Computed values

K2NaHTe (No. 123)
functional: HSE06
theoretical VBM–CBM gap: 2.46 eV

HfTi2C2 (No. 156), under 2.5 GPa
functional: r²SCAN
cell length a: 3.132 Å
length of lattice vector c: 15.44 Å
calculated density: 7.552 g/cm^3
mean nearest-neighbour distance: 2.134 Å
shortest bond length from Hf to its first coordination sphere: 2.174 Å
longest Hf bond length in the first coordination shell: 2.306 Å

Al10Si2O19 (Cmc21)
functional: r²SCAN shifted to the HSE06 gap
direct optical absorption onset E_onset at 1 μm⁻¹: 6.36 eV
theoretical offset of the absorption onset above the band gap: 1.03 eV
direct optical absorption onset E_onset at 10 μm⁻¹: 7.91 eV
589 nm absorption coefficient due to k-conserving transitions: 0.00 per μm
ideal solar conversion efficiency of a 0.5 micron thick PV cell without phonon-assisted absorption: 0.0 %

Bi17W3O34 (P1)
functional: r²SCAN+U
first-order pressure coefficient of the electronic gap: -26.6 meV/GPa
theoretical volume deformation potential of the band gap aV: 1.31 eV
theoretical slope of the minimum direct gap vs. ln(V/V0): 1.24 eV
B: 49.3 GPa

Au2NbVS4 (No. 187), (10-10) slab, top layer Nb, then Au2S4 and, on the other side, top layer V, then Au2S4
functional: r²SCAN
average surface energy of the two slab faces: 0.93 J m-2
mean tensile surface stress τ (in-plane average): -0.1 N/m

calcite lutetium orthoborate (No. 167), (10-17) slab
functional: r²SCAN
surface energy γ: 1.20 J m-2

Sr3GaTi2O9 (No. 164)
functional: r²SCAN
T_MFA: 76 K
Weiss temperature θW: 76 K
magnon band width: 646 meV

Na2OsF7 (No. 52)
functional: r²SCAN
volume: 12.3 Å^3/atom

Mg4Sn2Bi (No. 11)
functional: r²SCAN
hyperbolic spectral bandwidth Δ(ħω): 0.00 eV
absorptive part ε2 of the interband dielectric function averaged from 800 to 2500 nm: 50

Zn3TeS2 (No. 24), +3% (001) biaxial strain, out-of-plane dimension fixed
functional: PBEsol
remark: doubtful: two programs disagree under PBEsol
elastic strain energy: 16.37 meV atom⁻¹

orthorhombic gallium sesquiselenide, at T = 600 K
functional: r²SCAN+rVV10
lattice thermal conductivity along the a axis within a single 100 nm grain: 3.9 W m-1 K-1
b-axis lattice thermal conductivity of a single 100 nm grain: 1.8 W m-1 K-1
grain-interior phonon thermal conductivity parallel to c at 100 nm grain size: 1.6 W m-1 K-1

Hf4GaSi (No. 97)
functional: HSE06
electronic DOS in a window of about ±0.2 eV centered on the Fermi energy: 0.438 states/eV per atom

Ge3C (No. 166), (11-20) slab, 7.3 Å thick film
functional: HSE06
vacuum work function: 4.52 eV

Sc4MgRh2Ga (No. 166)
functional: r²SCAN
optical absorption per unit volume of a small spherical particle in water between 400 and 700 nm: 16 μm²/μm³
optical absorption per unit volume of a small spherical particle in water between 700 and 1350 nm: 8.7 μm²/μm³

MgZn2-type Na2Ba
functional: r²SCAN
cell length a: 7.406 Å
length of lattice vector c: 11.90 Å
measured: a = 7.393, c = 11.999 Å (diffraction)

amorphous Si62Al38 oxynitride with 27% N
functional: r²SCAN
remark: a learned potential made the glass
static relative permittivity εr: 7.200

Sr3CaBr8 (No. 139)
functional: HSE12s
bulk elastic modulus: 31 GPa

AgBi2Se3Cl (P21/m), interstitial Se
functional: HSE06
remark: further charges may be stable
transition level (0/+2) above Ev: 0.35 eV
transition level (0/+2) below Ec: 0.75 eV

Cu2ZnGeSe3Te (No. 8)
functional: SevenNet-l3i5 (machine-learned potential)
bulk elastic modulus: 57 GPa

Sr2InGa2 (No. 12)
functional: r²SCAN
free-carrier plasma frequency: 2.62 eV
RMS Fermi velocity: 4.09 ×10⁵ m/s
ρ0λ product: 31.7 ×10⁻¹⁶ Ω m²
lowest Drude plasma frequency: 1.88 eV
largest principal plasma frequency: 3.35 eV
ρλ product along the best axis: 19.0 ×10⁻¹⁶ Ω m²

MgAgAuAl (No. 216)
functional: r²SCAN
formation enthalpy: -0.35 eV per atom

Hf3Ti (No. 25)
functional: r²SCAN
theoretical Eg (with SOC): 0.00 eV

TaNiIrGa (No. 119)
functional: r²SCAN
modulus of the Ni atomic spin moment with SO coupling: 0.64 μB
modulus of the Ir atomic spin moment with SO coupling: 0.16 μB
total spin moment (SOC included): 0.99 μB per formula unit

Ba3InCl3F6 (No. 176), (31-40) slab, top layer 2 Cl, then BaCl (out of BaClF6), 2 F (out of BaClF6), Ba, Ba, In, 2 Cl, BaClF4 (out of BaClF6), 6 F (out of BaClF6) and Ba
functional: r²SCAN
Δz of surface Cl (positive away from the slab center): -0.06 Å

KHTeO3 (P-1)
functional: HSE06+BSE
exciton binding energy (lowest direct state): 1.109 eV
lowest bright exciton energy: 3.873 eV
index of refraction at 589 nm (excitons included): 1.910

MgVO3 (No. 63), at T = 300 K
functional: r²SCAN+U
cubic anharmonic force as a percentage of the harmonic force at classical thermal displacements: 15
percent of heat-carrying phonon scattering due to four-phonon processes: 24
percentage contribution of tunneling to thermal conductivity: 3

In2C3N6 (C2/m), -3% uniaxial strain along [100]
functional: r²SCAN+D4
volume: 11.4 Å^3/atom

CuAlSiSe4 (No. 82), valence-band holes
functional: r²SCAN + SOC
S at carrier concentration 1e+18 cm⁻³ and T = 900 K: 837 μV K⁻¹
S at carrier concentration 1e+19 cm⁻³ and T = 900 K: 638 μV K⁻¹
S at carrier concentration 1e+20 cm⁻³ and T = 900 K: 440 μV K⁻¹
S at carrier concentration 1e+21 cm⁻³ and T = 900 K: 240 μV K⁻¹

Ba2CaTe3 (No. 164)
functional: PBEsol
remark: without LO-TO splitting
highest optical phonon frequency at Γ: 186 cm⁻¹

Ba8Sb4H2O (No. 139)
functional: r²SCAN+rVV10
shear modulus of elasticity: 22.6 GPa
Young's modulus (Y): 56.1 GPa
transverse contraction ratio: 0.24
calculated density: 5.25 g/cm^3
B: 36.6 GPa
universal anisotropy index (5G_V/GR + KV/KR − 6): 0.21

cadmium monoxide (No. 216)
functional: r²SCAN
volume: 16.3 Å^3/atom
measured: CdO (Fm-3m): volume 12.94 Å³/atom (diffraction)

Pb2CrWO6 (No. 225), +1.6% uniaxial deformation along [110]
functional: LDA
theoretical VBM–CBM gap: 0.00 eV